First-principles data

Within a hybrid's calculation of manganese's light (HSE06 ΔSCF on r2SCAN+U's structure, scaled to measurement), La1 O6 Ta1 Zr1 [P312] is found to have an energy of Mn⁴⁺'s ²E line of 1.86 eV.